Calculated properties

[r²SCAN+rVV10 with HSE06 band edges] CaAgBi (space group No. 186), calcium vacancy, in the growth limit that most favours this defect: formation energy with Fermi level in mid gap = -0.04 eV
[r²SCAN+rVV10 shifted to the HSE06 gap] C12H12Cl2N2O4S (space group No. 2): refractive index at 589 nm (along b) = 1.65, refractive index at 589 nm (at 34° from a) = 1.88, refractive index at 589 nm (at 26° from c) = 1.98
[r2SCAN] SrLaMgTaO6 (space group No. 4): calculated band gap = 4.70 eV
[r2SCAN] CsRb4AgO2Te (space group P4/mmm): volume = 35.3 Å³/atom
[optB86b-vdW] Nb2WSe2S4 (space group No. 8): exfoliation energy = 28.8 meV/Å²
[r²SCAN+U+rVV10] GeW2O7 (space group No. 2): density = 7.37 g/cm³, energy above competing phases = 63 meV/atom, states at Fermi level = 0.04 per eV per atom
[r²SCAN with HSE06 band edges] Sn2O(SO4) (space group No. 114), nitrogen on the oxygen site, crystallographic site 8e, x/a = 0.17, y/b = 0.19, z/c = 0.65 (remark: further charges may be stable): transition level above valence band (+1/-1) = 1.13 eV, transition level below conduction band (+1/-1) = 3.46 eV
[r²SCAN+rVV10] TlRhCl6 (space group No. 5): electrons per atom (filled shells, Tl 6s) = 1.1, band centre from the valence band top (filled shells, Tl 6s) = -6.08 eV, electrons per atom (filled shells, Tl 6p) = 1.3, electrons per atom (filled shells, Rh 4d) = 7.6, band centre from the valence band top (filled shells, Rh 4d) = -2.26 eV, electrons per atom (filled shells, Cl 3p) = 5.3
[r2SCAN] Al(NH3)2Br3 (space group No. 12): r2SCAN gap without the coupling = 4.14 eV
[PBEsol] GdScO2 (space group No. 166), at a pressure of 12 GPa: lowest optical phonon at the zone centre (negative if imaginary) = 123.9 cm⁻¹
[RPA+ on r²SCAN's orbitals] monoclinic ZrO2, interstitial molybdenum diffusion, doubly positive, unpaired electrons: 2 (remark: In HSE06 the form with 0 unpaired electrons is 0.13 eV lower, and its own barrier is 3.35 eV; this method missed its lab check): migration barrier (along [1 0 1]) = 2.73 eV
[r2SCAN] YScIn2 (space group No. 47): field gradient Vzz (In) = -12.4 ×10²¹ V/m², field gradient's asymmetry (In) = 0.11, quadrupole coupling size (In) = 231 MHz, highest NQR line (In) = 38.5 MHz
[PET-MAD-S 1.6 (machine-learned potential)] Cd2Zn4SSe5 (space group Cm): shear modulus (Hill average) = 24.36 GPa, Young's modulus (Hill average) = 64.10 GPa, Poisson's ratio (Hill average) = 0.316, longitudinal speed of sound in a polycrystal = 4.150 km/s, transverse speed of sound in a polycrystal = 2.154 km/s, elastic Debye temperature = 248.6 K
[r2SCAN] Al5InAs6 (space group No. 162), uniaxial strain ε = -2% along [1-100]: lowest optical phonon at the zone centre (negative if imaginary) = 52.00 cm⁻¹
[r2SCAN] Be2ZnTe3 (space group No. 9), silver on the zinc site, 1 in every 6 substituted: substitution energy = 1.61 eV
[r2SCAN] La3Mg4Si4 (space group Immm): elastic constant (C44) = 46.6 GPa, elastic constant (C55) = 46.7 GPa, elastic constant (C66) = 50.8 GPa
[r²SCAN+rVV10] tetragonal Rb2TeI6: mean Bader charge (Rb) = 0.85 e, mean Bader charge (Te) = 0.90 e, mean Bader charge (I) = -0.43 e
[HSE06] Cd2SiSeS3 (space group P1): mean electron mass = 0.24 m_e
[r²SCAN+SOC] TaCu2Al (space group No. 225): volume = 13.9 Å³/atom
[r2SCAN] Ag3Au5 (space group No. 25): mean interband ε2 from 800 to 2500 nm = 20
[optB88-vdW] TaCo2Al (space group No. 225): density of states within about 0.4 eV of the Fermi level = 0.536 states/eV per atom, spin polarisation near the Fermi level = -0.40 %, largest spin moment on one atom = 0.984 μB; vs measured: ordered moment = 0.75 μB (for Co)
[PBEsol] Hf3Co2Ni2Si5 (space group No. 25), at a pressure of 4 GPa: calculated band gap = 0.00 eV
[r²SCAN+rVV10 shifted to the HSE06 gap] C20H13N3S (space group P-1): refractive index at long wavelengths = 1.95, electronic permittivity = 3.82, refractive index at 589 nm = 2.08, birefringence at long wavelengths = 0.612, birefringence at 589 nm = 0.795, Abbe number = 8.4
[r²SCAN + SOC] La3PtGa5O14 (space group No. 150), hole-type charge carriers (remark: The holes are so heavy that they may hop rather than move in bands, which the calculation assumes): Seebeck coefficient at 300 K (doping 1e+18 per cm³) = 741 μV/K, Seebeck coefficient at 300 K (doping 1e+19 per cm³) = 542 μV/K, Seebeck coefficient at 300 K (doping 1e+20 per cm³) = 343 μV/K, Seebeck coefficient at 300 K (doping 1e+21 per cm³) = 138 μV/K
[r²SCAN with HSE06 band edges] K2HfH6 (space group No. 189), potassium self-interstitial: unpaired electrons (charge +1) = 0.00, unpaired electrons (charge 0) = 1
[r2SCAN] pyrochlore Gd2Sn2O7, phosphorus on the oxygen site (next to 4 Gd), 1 in every 28 substituted: net spin moment of the cell = 57 μB, largest spin moment on one atom = 6.911 μB
[r2SCAN] BiCrO4F (space group No. 12), (20-1)-oriented surface, terminated by O over Bi: outer atoms move out from slab middle (O) = -0.01 Å
[r²SCAN + SOC] Li2ZnAt4 (space group No. 121): r2SCAN gap with the coupling = 2.00 eV
[vdW-DF-C09] Au (space group R-3m) (remark: doubtful): mean Fermi velocity = 12.92 10⁵ m/s
[r2SCAN] As2O5 (space group No. 19): mean Bader charge (As) = 2.93 e, mean Bader charge (O) = -1.17 e
[HSE06 + SOC] K2Au2SnS4 (space group P-1), electrons: Seebeck coefficient at 300 K (doping 1e+18 per cm³) = -398 μV/K, Seebeck coefficient at 300 K (doping 1e+19 per cm³) = -209 μV/K, Seebeck coefficient at 300 K (doping 1e+20 per cm³) = -67 μV/K, Seebeck coefficient at 300 K (doping 1e+21 per cm³) = -38 μV/K
[HSE06] spinel AgIn5S8, praseodymium on the silver site (remark: further charges may be stable; 4f levels left out): transition level above valence band (+2/+1) = 0.90 eV, transition level below conduction band (+2/+1) = 0.05 eV, transition level above valence band (+1/0) = 0.94 eV, transition level below conduction band (+1/0) = 0.01 eV